Calculated properties

With r2SCAN, we obtain for the hafnium tantalum oxide HfTaO₄ (P4/nmm) (at 15 GPa) a lattice parameter a of 3.498 Å, a c-axis length of 9.782 Å, a density ρ of 11.75 g/cm^3, a mean nearest-neighbour (NN) spacing of 2.130 Å, a d_min(O–first shell) of 2.124 Å and a maximum first-shell bond length around oxygen of 2.479 Å. Calculations on PdIn (C2/m) with r2SCAN yield a lattice parameter a of 13.15 Å, a length of lattice vector b of 4.424 Å and a c-axis length of 7.586 Å. With r2SCAN, we obtain for the zinc copper aluminum oxide ZnCuAl₄O₈ (F-43m) (at 2 GPa) a lattice parameter a of 8.053 Å, a density ρ of 4.640 g/cm^3, a mean nearest-neighbour (NN) spacing of 1.910 Å, a d_min(Cu–first shell) of 1.945 Å, a maximum first-shell bond length around copper of 1.945 Å and a relative change in volume ΔV/V_0 of -0.925 %. Calculations on skutterudite Ru₄LaSb₁₂ with revPBE+D3 yield a lattice parameter a of 9.223 Å. As measured, it has a = 9.27 Å (X-ray diffraction). With r2SCAN+rVV10, we obtain for the palladium gallium fluoride PdGa₂F₈ (C2/m) a lattice parameter a of 11.20 Å, a length of lattice vector b of 5.163 Å, a c-axis length of 4.734 Å, a density ρ of 5.234 g/cm^3, a mean nearest-neighbour (NN) spacing of 1.873 Å and an angle between the a and c axes of the conventional cell of 112.7 deg. With vdW-DF2, we obtain for L12 TaRh3 (Pm-3m) a lattice parameter a of 3.990 Å. Experiment gives it a = 3.86 Å (L1_2). Calculations on GeSb₂Se₄ (R-3m) (at 1 GPa) with r2SCAN+rVV10 yield a lattice parameter a of 3.989 Å, a c-axis length of 38.21 Å, a density ρ of 5.981 g/cm^3, a mean nearest-neighbour (NN) spacing of 2.783 Å, a d_min(Se–first shell) of 2.776 Å and a maximum first-shell bond length around selenium of 2.982 Å. With PBEsol, we obtain for FeCo3Pd3 (Cm) a lattice parameter a of 8.621 Å, a length of lattice vector b of 2.641 Å, a c-axis length of 7.733 Å, a density ρ of 10.44 g/cm^3, a mean nearest-neighbour (NN) spacing of 2.523 Å and an angle between the a and c axes of the conventional cell of 94.56 deg. With r2SCAN+rVV10, we obtain for the nickel bismuth sulfide Ni₂BiS (Pmma) a lattice parameter a of 5.408 Å, a length of lattice vector b of 3.953 Å, a c-axis length of 6.569 Å, a density ρ of 8.476 g/cm^3, a mean nearest-neighbour (NN) spacing of 2.283 Å and a mean layer spacing of 6.569 Å. Calculations on indium(I) chloride (InCl) (Cmcm) with r2SCAN yield a lattice parameter a of 4.295 Å, a length of lattice vector b of 12.37 Å, a c-axis length of 4.444 Å, a density ρ of 4.228 g/cm^3, a mean nearest-neighbour (NN) spacing of 2.816 Å and a d_min(Cl–first shell) of 2.816 Å. Experimentally, InCl (Cmcm) has a density of 4.18 g/cm³ (red form). Calculations on intermetallic MnNi₅ (Cmmm) with r2SCAN yield a lattice parameter a of 3.527 Å, a length of lattice vector b of 10.56 Å, a c-axis length of 3.530 Å, a density ρ of 8.799 g/cm^3, a mean nearest-neighbour (NN) spacing of 2.464 Å and a minimum nearest-neighbour distance of 2.441 Å. Calculations on vacancy-ordered double perovskite rubidium hexabromotellurate (Fm-3m) with r2SCAN yield a lattice parameter a of 10.880 Å. As measured, Rb2TeBr6 (Fm-3m) has a = 10.774 Å (synchrotron powder X-ray diffraction). With r2SCAN, we obtain for Hf2RhCu3 (P4mm) a lattice parameter a of 3.322 Å, a c-axis length of 8.265 Å, a density ρ of 11.84 g/cm^3, a mean nearest-neighbour (NN) spacing of 2.683 Å, a d_min(Cu–first shell) of 2.653 Å and a maximum first-shell bond length around copper of 2.858 Å. With BEEF-vdW, we obtain for rhombohedral antimony a lattice parameter a of 4.386 Å and a c-axis length of 12.333 Å. Measurements on it find a = 4.307, c = 11.273 Å (rhombohedral, hexagonal axes). Calculations on AgLa₂As₂O (C2/m) (+1.6% uniaxial strain along [001]) with HSE06 yield a lattice parameter a of 15.51 Å, a length of lattice vector b of 4.363 Å, a c-axis length of 11.21 Å, a density ρ of 6.778 g/cm^3, a mean nearest-neighbour (NN) spacing of 2.489 Å and a d_min(La–first shell) of 2.376 Å. Calculations on a Bi(Ti) center in K₂HTiF₇ (P2₁/m) (1 in 4) with HSE06 yield a lattice parameter a of 6.192 Å, a length of lattice vector b of 6.136 Å, a c-axis length of 9.342 Å, a mean dopant-site bond length (CN = 6) of 2.120 Å and a volume change per atom of 3.522 %.